Simulation summary

Task: estimate the optB88-vdW result for rock-salt hafnium monocarbide.
Answer: density of states N(E) averaged over approximately E<sub>F</sub> ± 0.4 eV 0.142 states/eV per atom

Q: What does GGA-PBE give for copper selenophosphate (Pmn2<sub>1</sub>)?
A: The E<sub>form</sub> is -0.15 eV/atom.

Measurements on ZnNdPO (R-3m) find a saturation moment per atom of 0.42 μB (trigonal rhombohedral bilayer triangular lattice, single crystal, in a saturating field, magnetization).
Task: estimate the r²SCAN result for ZnNdPO (R-3m) (remark: 4f moments left out).
Answer: net magnetization 0.00 μB per atom

Q: What does HSE give for Au<sub>2</sub>Ba<sub>3</sub>F<sub>4</sub> (I4/mmm)?
A: The calculated energy band gap is 1.84 eV.

Task: estimate the r²SCAN result for Si: the Si(001) surface with 1 B and 1 C added, structure ea79cd.
Answer: net change in energy since the start -2.01 eV

Q: What does PBEsol+DMFT at 600 K with a fixed double counting give for CoFeTaSi (F-43m) (double counting: fixed, kelvin: 600)?
A: The magnetic-ion contribution to the states at the poorer edge of the DMFT gap (0 if there is no gap or a wide band sets it) is 0.0 %.

Task: estimate the rev-vdW-DF2 result for the neutral point defect V<sub>Ge</sub> (next to 1 Ge and 3 Si) in SiGe (R3m) (under +0.5% of biaxial strain in the (0001) plane ({111} on the underlying cubic axes), 32-atom cell, Si-rich) (remark: doubtful: it includes the strain energy of another functional's geometry).
Answer: E<sub>form</sub> 3.05 eV

In the lab, AlP (F-43m) shows a microindentation hardness of 5.5 GPa and a Debye temperature of 687 K (300 K).
Q: What does PET-OMAD-S (machine-learned potential) give for zinc-blende aluminium phosphide?
A: The Vickers hardness predicted by an empirical model is 6.477 GPa, the longitudinal sound velocity v<sub>l</sub> (polycrystalline) is 7.716 km/s, the aggregate shear-wave velocity V<sub>S</sub> is 4.271 km/s and the elastic Debye temperature θ<sub>D</sub> is 517.9 K.

When CsICl2 (R-3m) is measured, the density is 3.86 g/cm³.
Q: What does rev-vdW-DF2 give for caesium dichloroiodide (R-3m)?
A: The density ρ is 3.96 g/cm^3 and the E<sub>hull</sub> (compound itself excluded from the hull) is -44 meV per atom.

Task: estimate the isotropic Eliashberg theory in r²SCAN result for IrLaSi<sub>2</sub>P (I4mm).
Answer: isotropic Eliashberg T<sub>c</sub> 1.8 K

In the lab, unstrained Ta2C (P-3m1) shows a resistivity of 49 μΩ cm (293 K).
Q: What does GGA-PBEsol give for alpha-Ta2C (P-3m1) (+3% uniaxial strain along [0001], other dimensions held)?
A: The resistivity ρ at 300 K is 16.7 μΩ cm.

Measurements on AgAlTe2 (I-42d) find a = 6.309, c = 11.85 Å (chalcopyrite, 298 K).
Task: estimate the GGA-PBEsol result for chalcopyrite silver aluminium telluride.
Answer: a 6.284 Å, c 12.12 Å, density ρ 5.415 g/cm^3 and ⟨d<sub>NN</sub>⟩ 2.662 Å

Task: estimate the r²SCAN result for TaTiW2 (P4/mmm) (remark: without LO-TO splitting).
Answer: highest-frequency Γ mode without LO–TO splitting 268 1/cm

When InAs (F-43m) is measured, the longitudinal speed of sound is 4.2 km/s, the transverse speed of sound is 2.35 km/s and the Debye temperature is 250 K. When InAs (sphalerite, F-43m) is measured, the Vickers hardness is 3.3 GPa.
Q: What does GGA-PBE give for indium(III) arsenide (Pa-3)?
A: The Vickers hardness predicted by an empirical model is 3.854 GPa, the longitudinal sound velocity v<sub>l</sub> (polycrystalline) is 3.740 km/s, the aggregate shear-wave velocity V<sub>S</sub> is 2.084 km/s and the elastic Debye temperature θ<sub>D</sub> is 230.8 K.

When Ge (Fd-3m) is measured, the bulk modulus is 77 GPa (experimental reference value).
Task: estimate the GGA-PBE result for germanium.
Answer: compression modulus 59 GPa

Task: estimate the r²SCAN result for FeLaGe<sub>3</sub> (I4mm).
Answer: root mean square Fermi velocity 5.00 10⁵ m/s

Task: estimate the HSE result for ScAc<sub>2</sub>LuO<sub>6</sub> (C2/m).
Answer: calculated energy band gap 3.69 eV

Q: What does r²SCAN give for CaTa2N2 (R-3m)?
A: The E<sub>form</sub> is -1.23 eV/atom.

Q: What does r²SCAN give for Sc2Pt3Zn (P4/nmm)?
A: The density ρ is 12.47 g/cm^3, the E<sub>hull</sub> (compound itself excluded from the hull) is 36 meV per atom, the E<sub>coh</sub> is 5.53 eV/atom and the DOS at the Fermi level is 0.41 per eV per atom.

Task: estimate the r²SCAN result for Os<sub>3</sub>MnGd<sub>2</sub> (P6<sub>3</sub>/mmc).
Answer: density ρ 14.38 g/cm^3, E<sub>hull</sub> (compound itself excluded from the hull) -64 meV per atom, E<sub>coh</sub> 6.20 eV/atom and DOS at the Fermi level 0.64 per eV per atom

Q: What does r²SCAN give for CsV2AsO8 (P-3)?
A: The volume per atom is 16.1 Å^3/atom.

Q: What does r²SCAN+rVV10 give for NbAsTe (Immm)?
A: The shear modulus μ is 59 GPa and the tensile modulus is 148 GPa.

In experiments on Mo (Im-3m), the volume is 15.58 Å³/atom (diffraction).
Task: estimate the MACE-MPA-0 (machine-learned potential) result for molybdenum.
Answer: volume per atom 15.6 Å^3/atom

Task: estimate the PET-OMat-S (machine-learned potential) result for MoTiSi (P-62m).
Answer: lowest q = 0 optical phonon frequency ν<sub>opt</sub> (minus sign if imaginary) 97.45 1/cm